ThCu$_{2}$As$_{2}$ in P-3m1, no. 164 was studied in r²SCAN+rVV10, where its calculated direct band gap equals 0.77 eV.

Ag3TaBr2Cl6 in C2/m was studied in r²SCAN+rVV10, where its calculated direct band gap equals 1.46 eV and its bandgap calculated with spin–orbit coupling (SOC) equals 1.36 eV.

C$_{9}$H$_{10}$ClF$_{2}$NPd in P-1, no. 2 was studied in r²SCAN+rVV10, where its calculated direct band gap equals 3.03 eV.

Experiment gives Bi12SiO20 (I23) a band gap of 3.25 eV (single crystal, spectroscopic ellipsometry). sillenite-type Bi$_{12}$SiO$_{20}$ was studied in HSE06, where its calculated direct band gap equals 4.05 eV, its bandgap calculated with spin–orbit coupling (SOC) equals 3.39 eV and its calculated direct band gap with SOC equals 3.47 eV.

Within HSE06, C12H26O2 in P21/c is found to have a calculated direct band gap of 7.55 eV and a bandgap calculated with spin–orbit coupling (SOC) of 7.46 eV.

Cd$_{3}$TeS$_{2}$ in Fdd2, no. 43 was studied in HSE06, where its calculated direct band gap equals 1.63 eV, its bandgap calculated with spin–orbit coupling (SOC) equals 1.52 eV, its ρ equals 5.15 g cm⁻³ and its energy above the convex hull of competing phases equals 27 meV per atom.

Experimentally, HfSiO4 (I41/amd) has a density of 7 g/cm³ (hafnon, zircon type). Within r²SCAN0, zircon-type HfSiO$_{4}$ is found to have a calculated direct band gap of 8.88 eV, a ρ of 7.04 g cm⁻³ and an energy above the convex hull of competing phases of -44 meV per atom.

Within HSE06, orthorhombic Lu$_{2}$W$_{3}$O$_{12}$ is found to have a calculated direct band gap of 6.29 eV.

Tm$_{2}$O$_{2}$S in P-3m1, no. 164 was studied in HSE06 (remark: 4f levels left out), where its calculated direct band gap equals 4.27 eV.

In experiments on CsCuHfS3 (Cmcm), the band gap is 1.7 eV (powder, diffuse reflectance). CsCuHfS$_{3}$ in Cmcm, no. 63 was studied in r2SCAN, where its calculated direct band gap equals 1.00 eV and its bandgap calculated with spin–orbit coupling (SOC) equals 1.00 eV.

Within HSE06, CsBe2ScF8 in R-3 is found to have a calculated direct band gap of 8.55 eV and a bandgap calculated with spin–orbit coupling (SOC) of 8.49 eV.

hydroboracite (CaMgB$_{6}$O$_{8}$(OH)$_{6}$·3H$_{2}$O) was studied in HSE06, where its calculated direct band gap equals 7.38 eV and its bandgap calculated with spin–orbit coupling (SOC) equals 7.35 eV.

AgBrF3 in P1 was studied in r²SCAN+rVV10, where its calculated direct band gap equals 0.59 eV.

Within r²SCAN+U, Al3TiO6 in P1 is found to have a calculated direct band gap of 1.99 eV.

Within HSE06, LiMoS2 in P-1 is found to have a calculated direct band gap of 1.63 eV and a bandgap calculated with spin–orbit coupling (SOC) of 1.61 eV.

Within r²SCANh, InO in I4/mmm is found to have a calculated direct band gap of 1.71 eV, a bandgap calculated with spin–orbit coupling (SOC) of 1.72 eV, a ρ of 6.02 g cm⁻³ and an energy above the convex hull of competing phases of -8 meV per atom.

Within HSE06, Ga$_{3}$Sn$_{5}$F$_{19}$ in I4cm, no. 108 is found to have a calculated direct band gap of 5.23 eV, a bandgap calculated with spin–orbit coupling (SOC) of 5.05 eV and a calculated direct band gap with SOC of 5.20 eV.

BaLaON in Pca2$_{1}$, no. 29 was studied in HSE06, where its calculated direct band gap equals 2.20 eV and its bandgap calculated with spin–orbit coupling (SOC) equals 2.08 eV.

CsBe$_{2}$Cl$_{5}$ in C2, no. 5 was studied in r²SCAN+rVV10, where its calculated direct band gap equals 6.55 eV.

C$_{9}$H$_{8}$N$_{2}$O$_{2}$S in P2$_{1}$, no. 4 was studied in HSE06, where its calculated direct band gap equals 4.59 eV and its bandgap calculated with spin–orbit coupling (SOC) equals 4.53 eV.

Li$_{5}$CrI$_{8}$ in Cmmm, no. 65 was studied in HSE06, where its calculated direct band gap equals 2.23 eV and its bandgap calculated with spin–orbit coupling (SOC) equals 1.73 eV.

Within HSE06, CsAgIn$_{2}$Cl$_{8}$ in R-3, no. 148 is found to have a calculated direct band gap of 3.90 eV and a bandgap calculated with spin–orbit coupling (SOC) of 3.84 eV.

CsCdAlF$_{6}$ in Imma, no. 74 was studied in HSE06, where its calculated direct band gap equals 6.82 eV and its bandgap calculated with spin–orbit coupling (SOC) equals 6.82 eV.

Within HSE06, BeNH in P-3m1 is found to have a calculated direct band gap of 4.56 eV.

Within HSE06, RbCrCl$_{3}$ in C2/c, no. 15 is found to have a calculated direct band gap of 3.31 eV.

Experimentally, InSb2Se4Br (C2/m) has a band gap of 1.35 eV (UV-vis diffuse reflectance). Within HSE06, InSb2Se4Br in C2/m is found to have a calculated direct band gap of 1.69 eV, a bandgap calculated with spin–orbit coupling (SOC) of 1.53 eV and a calculated direct band gap with SOC of 1.61 eV.

Within r²SCAN+rVV10, Rb$_{5}$BiO$_{4}$F$_{2}$ in Amm2, no. 38 is found to have a calculated direct band gap of 2.52 eV and a bandgap calculated with spin–orbit coupling (SOC) of 2.55 eV.

Within r2SCAN, Y2Th4SnSe12 in C2/m is found to have a calculated direct band gap of 2.42 eV.

Within HSE06, Tl$_{3}$Ce$_{2}$BiSe$_{6}$ in C2/m, no. 12 is found to have a calculated direct band gap of 2.12 eV.

RhTe6Br3 in R-3c was studied in HSE06, where its calculated direct band gap equals 1.90 eV, its bandgap calculated with spin–orbit coupling (SOC) equals 1.37 eV and its calculated direct band gap with SOC equals 1.50 eV.

Within r²SCAN+U, MgMn2(PO4)2 in C2/c is found to have a calculated direct band gap of 3.76 eV.

Within HSE06, Li$_{3}$Cr$_{2}$TiS$_{6}$ in C2/m, no. 12 is found to have a calculated direct band gap of 1.80 eV.